Simulation summary

When Ba₄O₃ (P4̄3m) is calculated with GW (G0W0@HSE06), the calculated VBM–CBM gap is 0.56 eV.
We ran HSE06 on Ba₃As₂O₈ (R3̄m) (in the unit cell of Ba₃Ta₂O₈) and found that its calculated VBM–CBM gap is 5.73 eV.
When Mo2WB6 (R-3m) is calculated with r2SCAN, the calculated VBM–CBM gap is 0.00 eV.
We ran PBEsol+D3 on GaN (gallium nitride) (under biaxial strain of -1% in the (101̄0) plane) and found that its calculated VBM–CBM gap is 2.03 eV. As measured, unstrained GaN (2H, P63mc) has a band gap of 3.5 eV (2 K, gap at Gamma).
When LiLuOSe (P4/nmm) is calculated with HSE06, the calculated VBM–CBM gap is 3.37 eV.
When Sr₂CoTeO₆ (P1̄) is calculated with HSE06, the calculated VBM–CBM gap is 3.23 eV.
We ran r2SCAN+U on LaMn4O(BO3)3 (Cm) and found that its calculated VBM–CBM gap is 2.91 eV.
We ran TM on SbNiF₆ (R3̄) and found that its calculated VBM–CBM gap is 0.00 eV.
We ran r2SCAN on SrPdSn₄ (Cmcm) and found that its calculated VBM–CBM gap is 0.00 eV.
We ran HSE06 on Zr₂Ti₄N₃S₃ (C2/c) and found that its calculated VBM–CBM gap is 0.00 eV.
We ran r2SCAN on Y3AgZn3 (C2/m) and found that its calculated VBM–CBM gap is 0.00 eV.
When monoclinic ytterbium oxyhydroxide is calculated with HSE06, the calculated VBM–CBM gap is 4.60 eV.
When delafossite CuGaO2 (R-3m) is calculated with HSE06, the calculated VBM–CBM gap is 2.43 eV. As measured, CuGaO2 (R-3m) has a band gap of 2.55 eV (powder, optical absorption).
We ran GW (G0W0@r2SCAN) on ReTe₂ (rhenium ditelluride) (P1̄) and found that its calculated VBM–CBM gap is 0.99 eV.
We ran HSE06 on Sr₂CaB₂Se₆ (C2/m) (in the unit cell of Ba₂CaB₂Se₆) and found that its calculated VBM–CBM gap is 2.34 eV.
When C10H18O5 (C2) is calculated with r2SCAN+rVV10, the calculated VBM–CBM gap is 5.49 eV.
When LaSiAs3 (Pna21) is calculated with r2SCAN, the calculated VBM–CBM gap is 0.13 eV.
When InSb (indium antimonide) (+3% (001) biaxial strain, out-of-plane dimension fixed) is calculated with r2SCAN, the calculated VBM–CBM gap is 0.00 eV. In experiments on unstrained InSb (sphalerite, F-43m), the band gap is 0.17 eV (300 K, direct).
When ordered Cs₂Zn₀.₅Cd₀.₅SbH (Pm) (+0.5% [001] uniaxial strain) is calculated with HSE06, the calculated VBM–CBM gap is 1.88 eV.
We ran GW (G0W0@r2SCAN) on C₁₇H₁₀FN₃O₂ (P1̄) and found that its calculated VBM–CBM gap is 4.12 eV.
When CaNiPN (P4/nmm) is calculated with HSE06, the calculated VBM–CBM gap is 0.00 eV.
When Ca2WSeO8 (P2/c) (+2.25% uniaxial strain along [100], other dimensions held) is calculated with N12-SX, the calculated VBM–CBM gap is 5.95 eV.
When ordered Hf₀.₂Ti₀.₈S₂ (C2/m) (under biaxial strain of +1.6% in the (001) plane) is calculated with HSE06, the calculated VBM–CBM gap is 0.87 eV.
We ran HSE12s on Ir5GaAl4 (P4/mmm) and found that its calculated VBM–CBM gap is 0.00 eV.